Simulation summary

W3MoTe2Se6 (P3m1); r²SCAN+rVV10; shear modulus G: 36.2 GPa; E: 87.2 GPa; ν: 0.20; crystallographic density Dx: 8.73 g/cc; bulk modulus: 38.2 GPa; universal anisotropy: 3.7
Ag6ZnSn (Pmm2); r2SCAN; shear modulus G: 19 GPa; E: 53 GPa
wurtzite CdS; HSEsol; G_iso: 18.8 GPa; E_iso: 51.4 GPa; polycrystalline Poisson's ratio ν: 0.368; C11: 91.7 GPa; C12: 55.2 GPa; C13: 47.8 GPa [lab value: shear modulus 15 GPa, Young's modulus 45 GPa, Poisson's ratio 0.364 (isotropic average of measured elastic constants), C11 83.1 GPa (greenockite, single crystal, 298 K, constant electric field), C12 53.2 GPa, C13 47.9 GPa (hexagonal, single crystal, 293 K, ultrasonic)]
HfWGa (Imma); PET-MAD-S 1.6 (machine-learned potential); minimum optical phonon frequency ω_min at the Γ point (imaginary modes negative): 101.8 cm^-1
WMo2S6 (P-6m2); r²SCAN and r²SCAN+rVV10 (remark: signs depend on the cell's orientation); electro-optic tensor element r22: 0.09 pm/V
ordered GaTe0.5Se0.5 (P-3m1), at 2 GPa; HSE06+D3; computed smallest valence-to-conduction band gap at the same k-point: 0.972 eV [lab value: GaTe0.5Se0.5 (alloy, monoclinic, C2/m): band gap 1.8 eV (nanostructure, photoluminescence)]
Nb3Ru4Zn (I4/mmm); r2SCAN (remark: metallic, and in good metals electrons carry most of the heat); ratio of bulk to shear moduli (K/G): 2.53; longitudinal acoustic velocity: 6.03 km s⁻¹; sound velocity vT (shear mode): 3.07 km s⁻¹; vm: 3.44 km s⁻¹; Debye temp.: 414 K; minimum phonon thermal conductivity: 1.1 W/(m·K)
KMoF6 (Immm); r²SCAN+U; conduction-band density-of-states effective mass: 14 mₑ; effective conduction band density of states (300 K): 1.3e+21 per cm³; CB1–CB2 separation within the CBM spin channel: 0.00 eV; E_CBM(opposite spin) − E_CBM: 0.53 eV; hole DOS effective mass: 15 mₑ; effective DOS Nv (T = 300 K): 1.4e+21 per cm³
Sc5Ga2Si (I4/mcm); r2SCAN; number of interstitial electrons per formula unit: 0.24
ordered Hf0.5Zr0.5O2 (Pc), tungsten at the hafnium position neighboring magnesium at the hafnium position, an ordered alloy; r2SCAN (remark: the host may rearrange around Mg_Hf–W_Hf(+3); the host may rearrange around Mg_Hf–W_Hf(+2)); trap level Et − Ev (3+/2+): -0.07 eV
BeP2N4 (R-3); r2SCAN; average phonon frequency of the Be atoms: 630 cm^-1; average phonon frequency of the P atoms: 592 cm^-1; average phonon frequency of the N atoms: 698 cm^-1
Ca6Zn5Ga (Cmmm); r2SCAN; ε2 at 3 eV excluding the intraband (Drude) term: 5.8; ε2 at 5 eV excluding the intraband (Drude) term: 4.9
Pd3Te8 (R-3); r²SCAN+rVV10; unscreened plasma frequency: 4.69 eV; rms band velocity at the Fermi level: 6.85 ×10⁵ m/s; λ × ρ0: 16.5 ×10⁻¹⁶ Ω m²; smallest principal plasma frequency: 3.97 eV; largest principal plasma frequency: 5.85 eV; ρ0λ along the best axis: 11.2 ×10⁻¹⁶ Ω m²
cubic MgS(100) covered by cubic YB12(100); r²SCAN+rVV10 with HSE06 band edges (remark: this method failed a lab check: a barrier's change between two metals on one substrate); electron barrier height: 1.49 eV; hole barrier height: 2.35 eV
BaSr2SnCl8 (Pmmm); r²SCAN+rVV10; Ba 5p electron count per atom (filled states): 6.0; occupied Ba 5p band center relative to the valence band maximum: -11.04 eV; Sn 5s electron count per atom (filled states): 2.0; occupied Sn 5s band center relative to the valence band maximum: -4.24 eV; Sn 5p electron count per atom (filled states): 1.2; Cl 3p electron count per atom (filled states): 5.7
double perovskite Ba2CaTeO6, europium at the calcium position, in the growth that favours it most; r²SCAN with HSE06 band edges (remark: further charges may be stable); defect formation energy with EF halfway between the VBM and CBM: -0.52 eV
SnPtS2Se2 (C2/m), free-standing 2D crystal, 2 layers; r²SCAN+D3(BJ); cleavage energy: 0.38 J m⁻²
C8H10N14O4 (P-1), -2% biaxial strain in the (001) plane; rVV10; average volume per atom: 9.4 Å³/atom [lab value: unstrained C8H10N14O4 (P-1): volume 9.96 Å³/atom (150 K, diffraction)]
CaSb2Te4 (R-3m); HSE06+D3; formation energy from the elements: -0.59 eV atom⁻¹
ordered W0.5Mo0.5 (P-1); r2SCAN; bulk elastic modulus: 296 GPa
Ba2Ga7Sn (C222), germanium at the gallium position (site 3 of 5), 1 in 21; r2SCAN; energy of substitution: 0.29 eV
Ti4Cr2Si5 (Ibam); r2SCAN; net spin moment: 0.00 Bohr magnetons per atom
TiVIr6 (P4/mmm); r2SCAN; Ti 3d electron count per atom (filled states): 2.8; band center ε_3d − EF of occupied Ti states: -2.77 eV; V 3d electron count per atom (filled states): 3.8; band center ε_3d − EF of occupied V states: -2.59 eV; Ir 5d electron count per atom (filled states): 7.9; band center ε_5d − EF of occupied Ir states: -3.55 eV
Y2Ag (I4/mcm); PBEsol; average volume per atom: 26.4 Å³/atom
glassy zirconium aluminum oxide (Zr0.53Al0.47O1.765); r²SCAN+rVV10 (remark: a learned potential made the glass); mean Born effective charge (BEC) on aluminum atoms: 2.99 e; mean Born effective charge (BEC) on oxygen atoms: -2.28 e; mean Born effective charge (BEC) on zirconium atoms: 4.94 e
AuIn8Sn2 (C2/m); r2SCAN; formation energy from the elements: -0.01 eV atom⁻¹
KNaIr4Zn2Ge4 (Pmma); r²SCAN+rVV10; net spin moment: 0.00 Bohr magnetons per atom
BaCdPF (P4/nmm), electrons; HSE06 with spin–orbit coupling; peak thermoelectric power factor per relaxation time at 600 K for a thermopower magnitude of 100 μV/K or more: 9.0 ×10¹⁰ W/(m K² s); peak thermoelectric power factor per relaxation time at 900 K for a thermopower magnitude of 100 μV/K or more: 16 ×10¹⁰ W/(m K² s)
Li6UO6 (R-3m), +3% uniaxial strain along [1-100]; r2SCAN; average volume per atom: 11.6 Å³/atom [lab value: unstrained Li6UO6 (R-3m): volume 11.35 Å³/atom (diffraction)]
C16H6O8Pb2 (C2/m), chlorine at the oxygen position, site 8j at 0.2 0.19 0.79; r²SCAN+rVV10 with HSE06 band edges; no-phonon line energy for hole trapping by the defect in charge state 0: 2.08 eV; structural relaxation energy after a defect of charge 0 captures a hole: 0.51 eV; average vibrational quantum for hole capture by a center of charge 0: 114 meV; classical barrier for nonradiative hole capture in charge state 0: 1.21 eV; luminescence peak if a centre of charge 0 captures a hole radiatively: 1.57 eV; FWHM at 300 K of the luminescence from hole capture by a centre of charge 0: 0.58 eV
orthorhombic ErMnO3; r²SCAN+U; rms displacement of O along the a axis at 298 K: 0.076 Å; r.m.s. amplitude of vibration of oxygen parallel to the b axis at 298 K: 0.076 Å; rms vibrational amplitude of oxygen in the c direction at 298 K: 0.073 Å
Na2CeSb2S6 (C2/m); r²SCAN+rVV10 shifted to the HSE06 gap; computed absorption onset energy minus bandgap: 0.27 eV; direct absorption onset at α = 10 μm⁻¹: 1.91 eV; direct absorption coefficient at 589 nm: 17 per μm; theoretical maximum power conversion efficiency of a 0.5 μm thick solar cell from direct absorption: 23.4 %